{"formula": "R-3c Ni3C(01-12) on Pnma SnS(100)", "xc": "r²SCAN+rVV10", "d_min (film–substrate) [angstrom]": 2.17, "potential step due to the interface dipole [eV]": 0.80}
{"formula": "Zn2MnTaO6", "sg": "P1", "xc": "HSE06 hybrid DFT", "maximum absolute site-projected moment within Mn spheres [μB]": 3.32}
{"formula": "NF3·HF", "sg": "P-1", "xc": "r²SCAN+rVV10", "volumetric mass density [g/cm3]": 2.09, "formation energy ΔEcp relative to the most competing phases [meV atom⁻¹]": 52, "E_coh [eV per atom]": 2.67}
{"formula": "Ca5P3F", "sg": "P63/mcm", "xc": "HSE06 hybrid DFT", "high-frequency dielectric constant ε∞": 7.09, "refractive index": 2.66, "n_max − n_min": 0.162, "R (below Eg)": 0.206, "optical polarizability [Å³ per formula unit]": 30.6}
{"formula": "CaHgCl2", "sg": "R-3m", "xc": "r²SCAN+rVV10", "average Bader charge of Ca [e]": 1.59, "average Bader charge of Hg [e]": 0.01, "average Bader charge of Cl [e]": -0.80}
{"formula": "PtF4", "sg": "Fdd2", "case": "Li interstitial (Li_i), growth conditions giving the lowest defect formation energy", "xc": "r²SCAN with HSE06 band edges", "E_form (EF at midgap) [eV]": 0.40}
{"formula": "Hf2Pd2AlSb", "sg": "I-42d", "case": "O substituting for Sb (O_Sb)", "xc": "r²SCAN with HSE06 band edges", "remark": "further charges may be stable", "unpaired electron count at charge 0": 1, "unpaired electron count at charge -1": 0.00}
{"formula": "Fe2B2O5", "sg": "P-1", "experimental value": "band gap 3.6 eV (absorption edge from diffuse reflectance)", "xc": "r²SCAN+U", "calculated energy band gap [eV]": 2.87}
{"formula": "wurtz-kesterite Li2CoSnS4", "experimental value": "band gap 2.42 eV (monoclinic)", "xc": "HSE06 hybrid DFT", "calculated energy band gap [eV]": 3.03}
{"formula": "CaPuF6", "sg": "R-3m", "xc": "r²SCAN+U", "valence band edge splitting ΔEv between spin channels [eV]": 2.11, "opposite-spin CBM relative to the overall CBM [eV]": 0.98}
{"formula": "Ga6Te2Se3S", "sg": "P3m1", "xc": "TASK", "calculated energy band gap [eV]": 1.43}
{"formula": "MnNi2Al3", "sg": "P4/mmm", "xc": "r2SCAN meta-GGA", "magnetic moment on the manganese atom [μB]": 3.11}
{"formula": "TaCu5Zn4", "sg": "P4/mmm", "xc": "r2SCAN meta-GGA", "real part ε1 of the complex permittivity for 633 nm light": -11, "absorptive part ε2 of the complex permittivity for 633 nm light": 5.7}
{"formula": "FePt2", "sg": "I41/amd", "xc": "r2SCAN meta-GGA", "DOS at the Fermi level (SOC included) [per eV per atom]": 0.66, "cohesive energy with SOC [eV per atom]": 5.25}
{"formula": "La2I5Cl", "sg": "Pm", "xc": "r²SCAN+rVV10", "average Bader charge of La [e]": 1.92, "average Bader charge of I [e]": -0.62, "average Bader charge of Cl [e]": -0.75}
{"formula": "a-HfO2 covered by Pt3Os", "xc": "r²SCAN with HSE06 band edges", "remark": "a learned potential made the glass; doubtful", "Schottky barrier to the valence band [eV]": 2.972}
{"formula": "(100)-oriented SrPtAuSn2 surface", "sg": "P4/nmm", "case": "9.4 Å thick film", "xc": "r2SCAN meta-GGA", "electron work function [eV]": 3.99}
{"formula": "HfCoAl3", "sg": "Pnma", "xc": "r2SCAN meta-GGA", "enthalpy of formation [eV per atom]": -0.42}
{"formula": "C17H16N2O3", "sg": "P-1", "xc": "r²SCAN+rVV10", "hull distance [meV atom⁻¹]": 272, "E_coh [eV per atom]": 5.00, "volumetric mass density [g/cm3]": 1.47}
{"formula": "Zr2TaN3", "sg": "Immm", "xc": "HSE06 hybrid DFT", "electronic density of states near the Fermi level (within about 0.2 eV) [states/eV per atom]": 0.293}
{"formula": "Ag2BiSbS4", "sg": "Imma", "xc": "r2SCAN meta-GGA", "hull distance [meV atom⁻¹]": 46, "E_coh [eV per atom]": 3.05, "volumetric mass density [g/cm3]": 6.41, "formation enthalpy with spin-orbit coupling [eV per atom]": -0.205}
{"formula": "rhombohedral perovskite LaAlO3", "case": "ion: Cu, by: interstitial, directions: 1", "xc": "a search for hops corrected in HSE06 (with a learned potential, which alone relaxed some or all structures)", "remark": "here with no correction for the supercell's size", "HSE06 diffusion barrier for interstitial copper along the most favourable path [eV]": 1.06}
{"formula": "HfZrO4", "sg": "Pc", "case": "Al on Zr's site next to Ga on Hf's site, an ordered alloy", "xc": "r2SCAN meta-GGA", "remark": "some electrons of Al_Zr–Ga_Hf(-4) may be the host's own; the host may rearrange around Al_Zr–Ga_Hf(-4)", "metastable (−3/−4) level relative to the valence band maximum [eV]": 4.52}
{"formula": "stannite Cu2ZnGeS4", "sg": "I-42m", "case": "Cu vacancy", "xc": "HSE06 hybrid DFT", "(0/−1) level relative to the valence band maximum [eV]": 0.09, "(0/−1) level's depth below the conduction band minimum [eV]": 1.55}